Formula, Space group, Case, measured, Method, Result
monoclinic CdCuPt₂Sc₄, No. 12, -, -, DFT-r2SCAN, length of lattice vector a 8.130 angstrom; b-axis lattice constant 4.701 angstrom; unit-cell edge length c 8.121 angstrom; ρ 8.453 g cm⁻³; average distance from each atom to its closest neighbor 2.803 angstrom; mean separation ⟨d⟩ between cadmium and its 8 closest neighbors 2.940 angstrom
cubic Sn₂Ir, No. 225, "Na(Ir) defect, 1 in 8", -, DFT-r2SCAN, "length of lattice vector a 6.442 angstrom; doped-site bond distance d_avg, averaged over the 8 nearest neighbours 2.956 angstrom; relative variation of the volume per atom 3.522 %"
orthorhombic ErSi, No. 63, -, "a = 4.195, b = 10.353, c = 3.779 Å (diffraction, on the paper's own axes)", PBE+D3, length of lattice vector a 4.184 angstrom; b-axis lattice constant 10.324 angstrom; unit-cell edge length c 3.762 angstrom
Sc4Se3SCl4, Fmm2, -2% biaxial strain in the (001) plane, -, r2SCAN+D3(BJ), length of lattice vector a 7.293 angstrom; b-axis lattice constant 10.36 angstrom; unit-cell edge length c 14.95 angstrom; ρ 3.474 g cm⁻³; average distance from each atom to its closest neighbor 2.526 angstrom; d_min(S–first shell) 2.550 angstrom
trigonal Mo₃TiSe₄Te₄, No. 156, "Bi(Se) defect (site 2 of 4), 1 in 12", -, r2SCAN+rVV10, "length of lattice vector a 3.494 angstrom; unit-cell edge length c 26.80 angstrom; doped-site bond distance d_avg, averaged over the 3 nearest neighbours 2.890 angstrom; relative variation of the volume per atom 0.826 %"
tetragonal Ba₇Sb₃N₂, No. 139, -, -, DFT-r2SCAN, length of lattice vector a 5.377 angstrom; unit-cell edge length c 29.41 angstrom; ρ 5.292 g cm⁻³; average distance from each atom to its closest neighbor 2.996 angstrom; d_min(Ba–first shell) 2.689 angstrom; longest Ba bond length in the first coordination shell 3.052 angstrom
V6MoAl, Pm-3, "In substituting for Al, 1 in 4", -, DFT-r2SCAN, "length of lattice vector a 4.816 angstrom; doped-site bond distance d_avg, averaged over the 12 nearest neighbours 2.758 angstrom; relative variation of the volume per atom 1.225 %"
orthorhombic HfBi₂Cu₂O₄SeS, No. 63, -, -, DFT-r2SCAN, length of lattice vector a 5.291 angstrom; b-axis lattice constant 23.41 angstrom; unit-cell edge length c 5.284 angstrom; ρ 9.119 g cm⁻³; average distance from each atom to its closest neighbor 2.309 angstrom